Simulation summary

[HSE06] monoclinic Ca(BF4)F (C2/c): calculated min. direct gap = 9.01 eV, calculated band-gap energy (incl. SOC) = 9.00 eV
[mTASK] enargite-type copper thiophosphate, based on the r2SCAN crystal structure: calculated min. direct gap = 2.04 eV
[r²SCANh] monoclinic Cu2HgGeTeSe3 (Cm): calculated min. direct gap = 0.41 eV, density = 6.51 g cm⁻³, energy relative to competing phases = 17 meV per atom
[HSE06] AcCrO4Cl (C2/m): calculated min. direct gap = 3.26 eV, calculated band-gap energy (incl. SOC) = 3.04 eV, calculated minimum direct band gap with spin-orbit coupling = 3.25 eV
[HSE06] monoclinic C12H9I2N3Pb (Cc): calculated min. direct gap = 2.53 eV, calculated band-gap energy (incl. SOC) = 2.35 eV, calculated minimum direct band gap with spin-orbit coupling = 2.51 eV
[HSE06] orthorhombic Cs2AgAlAs2 (Ibam): calculated min. direct gap = 1.65 eV, calculated band-gap energy (incl. SOC) = 1.58 eV
[rVV10] beta-NaFeO2-type lithium gallium selenide: calculated min. direct gap = 1.77 eV; vs observed: band gap 3.65 eV (single crystal, 298 K)
[HSE06] HgTiVI6 (P312): calculated min. direct gap = 0.68 eV, calculated band-gap energy (incl. SOC) = 0.54 eV
[r²SCAN0] scheelite-type calcium molybdate, based on the r2SCAN crystal structure: calculated min. direct gap = 5.94 eV; vs observed: band gap 4.76 eV (single crystal, optical absorption edge)
[HSE06] monoclinic C4H7BF2N2O2 (P21/c): calculated min. direct gap = 4.30 eV, calculated band-gap energy (incl. SOC) = 4.30 eV
[PBEsol-1/2] monoclinic Na2In2SiS6 (Cc), based on the r2SCAN crystal structure: calculated min. direct gap = 3.66 eV; vs observed: band gap 3.27 eV (monoclinic)
[HSE06] monoclinic Na2MgRh2O6 (C2/m): calculated min. direct gap = 0.92 eV
[HSE06] triclinic C8H12Cl4N4S2Zn (P-1): calculated min. direct gap = 4.29 eV, calculated band-gap energy (incl. SOC) = 4.09 eV
[HSE06] C4H32Ca3O26P2 (P-1): calculated min. direct gap = 6.78 eV, calculated band-gap energy (incl. SOC) = 6.72 eV
[r2SCAN] orthorhombic RbVO3 (rubidium metavanadate) (Pbcm): calculated min. direct gap = 3.48 eV; vs observed: band gap 3.1 eV (powder, 295 K, diffuse reflectance)
[GW (G0W0@r²SCAN)] Sr2ScNbO6 (C2/m): calculated min. direct gap = 5.10 eV, quasiparticle residue at the top of the valence band = 0.76, quasiparticle renormalization factor Z at the CBM = 0.80, calculated band-gap energy (incl. SOC) = 5.03 eV, calculated minimum direct band gap with spin-orbit coupling = 5.10 eV
[HSE06] monoclinic LiAgPu2S4 (P2/m): calculated min. direct gap = 2.12 eV
[HSE06] Ag2AuAsS4 (I-4): calculated min. direct gap = 0.91 eV, calculated band-gap energy (incl. SOC) = 0.82 eV, calculated minimum direct band gap with spin-orbit coupling = 0.82 eV
[r2SCAN] orthorhombic NaLiB12C2 (Imma): calculated min. direct gap = 2.16 eV
[HSE06] tetragonal Ag4SiP8 (I41/a): calculated min. direct gap = 1.93 eV, calculated band-gap energy (incl. SOC) = 1.69 eV
[HSE06] K2BiNbO6 (Fm-3m): calculated min. direct gap = 1.98 eV, calculated band-gap energy (incl. SOC) = 2.00 eV
[HSE06] triclinic AgCu2IrCl8 (P-1): calculated min. direct gap = 0.48 eV
[HSE06] SOF2 (P21/c): calculated min. direct gap = 6.95 eV, calculated band-gap energy (incl. SOC) = 6.91 eV
[HSE06] monoclinic Li2In2TeSe3 (C2): calculated min. direct gap = 2.40 eV, calculated band-gap energy (incl. SOC) = 2.25 eV, calculated minimum direct band gap with spin-orbit coupling = 2.25 eV
[HSE06] hexagonal Al2C (P63/mmc): calculated min. direct gap = 1.16 eV, calculated band-gap energy (incl. SOC) = 0.39 eV
[HSE06] orthorhombic HgBe2Te3 (Fdd2): calculated min. direct gap = 2.21 eV
[HSE06] rhombohedral Ba2SrV2O8 (R3m): calculated min. direct gap = 5.50 eV, calculated band-gap energy (incl. SOC) = 5.34 eV
[HSE06] Cu3Ti2Nb2O12 (C2/m): calculated min. direct gap = 3.16 eV
[HSE06] Rb3LaSb2O6 (P-3m1): calculated min. direct gap = 4.32 eV
[HSE06] rhombohedral Rb2K2ZnSb2 (R-3m): calculated min. direct gap = 1.61 eV, calculated band-gap energy (incl. SOC) = 1.44 eV, calculated minimum direct band gap with spin-orbit coupling = 1.44 eV
[GW (G0W0@r²SCAN)] Y3BiO6 (R-3): calculated min. direct gap = 4.40 eV, quasiparticle residue at the top of the valence band = 0.78, quasiparticle renormalization factor Z at the CBM = 0.82, calculated band-gap energy (incl. SOC) = 3.98 eV, calculated minimum direct band gap with spin-orbit coupling = 3.98 eV
[HSE06] AgSbF4 (I41md): calculated min. direct gap = 3.92 eV, calculated band-gap energy (incl. SOC) = 3.50 eV, calculated minimum direct band gap with spin-orbit coupling = 3.92 eV